Simulation summary

Within r²SCAN, Sc2Fe3Co in P4332 is found to have a volume of 14 Å³/atom.

MgHfZr2 in R3m was studied in r²SCAN, where its permittivity at 633 nm (ε1) equals -7.1 and its permittivity at 633 nm (ε2) equals 21.

Ca6MoO8 in I4/mmm was studied in r2SCAN+U, where its mean Bader basin volume (Ca) equals 11.8 Å³, its mean Bader basin volume (Mo) equals 10.8 Å³ and its mean Bader basin volume (O) equals 16.2 Å³.

AlAsO4 in Cmmm was studied in PBEsol, where its lowest optical phonon at the zone centre (negative if imaginary) equals 167.7 cm⁻¹, its mean electronic relative permittivity equals 4.105 and its long-wavelength refractive index (mean over directions) equals 2.026. In the lab, AlAsO4 (trigonal, P3121) shows a refractive index of 1.596 (at 589.6 nm).

pyrochlore La2Ti2O7 in Fd-3m was studied in r²SCAN, where its volume equals 13 Å³/atom. Experiment gives La2Ti2O7 (P21) a volume of 12.65 Å³/atom (diffraction).

Nb3CrC4 in Pm-3m (+1% equibiaxial strain in (001)) was studied in MS1, where its volume equals 11 Å³/atom.

YbRhIn in Pnma was studied in r²SCAN, where its states at Fermi level with spin-orbit coupling equals 2.04 per eV per atom.

LaCo3Si2 in Imma was studied in r²SCAN, where its field gradient Vzz (La) equals 26.6 ×10²¹ V/m², its field gradient's asymmetry (La) equals 0.15, its quadrupole coupling size (La) equals 133 MHz, its highest NQR line (La) equals 28.4 MHz, its field gradient Vzz (Si) equals -2.59 ×10²¹ V/m² and its field gradient's asymmetry (Si) equals 0.77.